{"compound": "SnCa2O4", "space_group": "P42/ncm, No. 138", "method": "r2SCAN", "energy above hull [meV/atom]": 74, "cohesive energy [eV/atom]": 5.34, "density [g/cm³]": 4.60, "formation energy with spin-orbit coupling [eV/atom]": -2.654}
{"compound": "SBr3Cl", "space_group": "Pmn21, No. 31", "method": "r2SCAN+rVV10", "energy above hull [meV/atom]": 16, "cohesive energy [eV/atom]": 1.87, "density [g/cm³]": 3.22}
{"compound": "BeCdSe2", "space_group": "Cm, No. 8", "method": "r2SCAN", "energy above hull [meV/atom]": 55, "cohesive energy [eV/atom]": 3.28, "density [g/cm³]": 5.20}
{"compound": "WO5P", "space_group": "Pna21, No. 33", "method": "r2SCAN+U", "energy above hull [meV/atom]": 6, "density [g/cm³]": 4.99}
{"compound": "HfRb2S3", "space_group": "Cmcm, No. 63", "method": "r2SCAN+rVV10", "energy above hull [meV/atom]": 0.0, "cohesive energy [eV/atom]": 4.66, "density [g/cm³]": 4.11, "formation energy with spin-orbit coupling [eV/atom]": -1.734}
{"compound": "ternary skutterudite Ge3Ir2Se3", "method": "r2SCAN", "energy above hull [meV/atom]": 0.0, "cohesive energy [eV/atom]": 4.71, "density [g/cm³]": 8.73, "formation energy with spin-orbit coupling [eV/atom]": -0.512, "experiment": "IrGe1.5Se1.5 (alloy, skutterudite-type): density 8.89 g/cm³ (298 K, X-ray diffraction)"}
{"compound": "SnCdCs2I6", "space_group": "Fm-3m, No. 225", "method": "r2SCAN+rVV10", "energy above hull [meV/atom]": 31, "cohesive energy [eV/atom]": 2.59, "density [g/cm³]": 4.75, "formation energy with spin-orbit coupling [eV/atom]": -1.069}
{"compound": "PuRbSeS", "space_group": "R3m, No. 160", "method": "r2SCAN+rVV10", "energy above hull [meV/atom]": 31, "cohesive energy [eV/atom]": 4.43, "density [g/cm³]": 6.05, "formation energy with spin-orbit coupling [eV/atom]": -1.837}
{"compound": "C10H10F6N2PPd", "space_group": "P-1, No. 2", "method": "r2SCAN+rVV10", "energy above hull [meV/atom]": 195, "cohesive energy [eV/atom]": 4.82, "density [g/cm³]": 2.30}
{"compound": "C4H6N6O3", "space_group": "C2/c, No. 15", "method": "r2SCAN+rVV10", "energy above hull [meV/atom]": 453, "cohesive energy [eV/atom]": 4.42, "density [g/cm³]": 1.77}
{"compound": "UNaCl5", "space_group": "C2/c, No. 15", "method": "r2SCAN+U", "energy above hull [meV/atom]": 38, "density [g/cm³]": 3.28}
{"compound": "GaCa6N5", "space_group": "P63/mcm, No. 193", "method": "r2SCAN", "energy above hull [meV/atom]": 0.0, "cohesive energy [eV/atom]": 4.25, "density [g/cm³]": 3.04}
{"compound": "KSb", "space_group": "P212121", "method": "r2SCAN+rVV10", "energy above hull [meV/atom]": 0.0, "cohesive energy [eV/atom]": 2.42, "density [g/cm³]": 3.51, "formation energy with spin-orbit coupling [eV/atom]": -0.565, "experiment": "KSb (LiAs type, P21/c): density 3.571 g/cm³ (single crystal, X-ray density, X-ray diffraction); KSb (P21/c): formation enthalpy -83 kJ/mol (298 K, thermochemical tables)"}
{"compound": "Ag2CeS3", "space_group": "Cmmm, No. 65", "method": "r2SCAN", "energy above hull [meV/atom]": 25, "cohesive energy [eV/atom]": 4.17, "density [g/cm³]": 5.44}
{"compound": "Cu2OCl2", "space_group": "Fddd", "method": "r2SCAN+U", "energy above hull [meV/atom]": 0.0, "density [g/cm³]": 4.03, "experiment": "density 4080 kg/m³"}
{"compound": "Ga3Sc2La3O12 garnet", "method": "r2SCAN", "energy above hull [meV/atom]": 0.0, "cohesive energy [eV/atom]": 6.35, "density [g/cm³]": 5.67}
{"compound": "PaCs3Cl8", "space_group": "I-42m, No. 121", "method": "r2SCAN+rVV10", "energy above hull [meV/atom]": 58, "cohesive energy [eV/atom]": 3.91, "density [g/cm³]": 3.66, "formation energy with spin-orbit coupling [eV/atom]": -2.275}
{"compound": "C12H16N6O20Zn", "space_group": "P-1, No. 2", "method": "r2SCAN+rVV10", "energy above hull [meV/atom]": 485, "cohesive energy [eV/atom]": 4.46, "density [g/cm³]": 2.04}
{"compound": "CoSrNaH6", "space_group": "F-43m, No. 216", "method": "r2SCAN", "energy above hull [meV/atom]": 0.0, "cohesive energy [eV/atom]": 2.88, "density [g/cm³]": 3.09}
{"compound": "Ag5NaCl12", "space_group": "P-1, No. 2", "method": "r2SCAN+rVV10", "energy above hull [meV/atom]": 29, "cohesive energy [eV/atom]": 2.52, "density [g/cm³]": 3.77}
{"compound": "KRb2GeBr5", "space_group": "Cmc21, No. 36", "method": "r2SCAN+rVV10", "energy above hull [meV/atom]": 38, "cohesive energy [eV/atom]": 3.07, "density [g/cm³]": 3.70}
{"compound": "TaScBa2S6", "space_group": "R-3m, No. 166", "method": "r2SCAN", "energy above hull [meV/atom]": 39, "cohesive energy [eV/atom]": 5.33, "density [g/cm³]": 4.68, "formation energy with spin-orbit coupling [eV/atom]": -1.951}
{"compound": "ordered TiIBr0.5Cl0.5", "space_group": "Pmn21, No. 31", "method": "r2SCAN+U+rVV10", "energy above hull [meV/atom]": 16, "density [g/cm³]": 4.25, "formation energy with spin-orbit coupling [eV/atom]": -1.320}
{"compound": "LuRb2Si4O10F", "space_group": "P21/m, No. 11", "method": "r2SCAN", "energy above hull [meV/atom]": 0.0, "cohesive energy [eV/atom]": 6.12, "density [g/cm³]": 3.85}
{"compound": "ordered Rb0.5Li0.5HgBr3", "space_group": "P1, No. 1", "method": "r2SCAN+rVV10", "energy above hull [meV/atom]": 66, "cohesive energy [eV/atom]": 2.30, "density [g/cm³]": 4.94, "formation energy with spin-orbit coupling [eV/atom]": -1.019}
{"compound": "C14H26N2O10", "space_group": "P1, No. 1", "method": "r2SCAN+rVV10", "energy above hull [meV/atom]": 146, "cohesive energy [eV/atom]": 4.50, "density [g/cm³]": 1.53}
{"compound": "Ho2OSeF2", "space_group": "P63/m, No. 176", "method": "r2SCAN", "remark": "4f levels left out", "energy above hull [meV/atom]": 0.0, "density [g/cm³]": 8.24}
{"compound": "BiCu7O12", "space_group": "Im-3", "method": "r2SCAN", "energy above hull [meV/atom]": 29, "cohesive energy [eV/atom]": 3.87, "density [g/cm³]": 7.30, "formation energy with spin-orbit coupling [eV/atom]": -0.665}
{"compound": "Zn2AgCl5", "space_group": "Cmcm, No. 63", "method": "r2SCAN+rVV10", "energy above hull [meV/atom]": 70, "cohesive energy [eV/atom]": 2.80, "density [g/cm³]": 3.36}
{"compound": "Nd2WO6", "space_group": "P212121", "method": "r2SCAN", "remark": "4f levels left out", "energy above hull [meV/atom]": 0.0, "density [g/cm³]": 7.36, "formation energy with spin-orbit coupling [eV/atom]": -3.203, "experiment": "Nd2WO6 (C2/c): formation enthalpy -2831 kJ/mol, or -3.26 eV/atom; Nd2WO6 (monoclinic, scheelite-related, C2/c): density 7.55 g/cm³ (single crystal, X-ray density, X-ray diffraction)"}
{"compound": "SbO2F", "space_group": "Cc, No. 9", "method": "r2SCAN", "energy above hull [meV/atom]": 24, "cohesive energy [eV/atom]": 3.98, "density [g/cm³]": 5.72, "formation energy with spin-orbit coupling [eV/atom]": -1.694}
{"compound": "TaInCaO5", "space_group": "C2/c, No. 15", "method": "r2SCAN", "energy above hull [meV/atom]": 126, "cohesive energy [eV/atom]": 6.07, "density [g/cm³]": 5.74, "formation energy with spin-orbit coupling [eV/atom]": -2.738}